r2SCANh gives C2 K2 O6 Sn1 (space group R-3m) a theoretical band gap Eg of 3.53 eV.

As measured, BaSe (Fm-3m) at ambient pressure has a band gap of 3.58 eV. HSE06@PBE predicts that B1 barium selenide (pressure: 6 GPa) has a theoretical band gap Eg of 2.44 eV.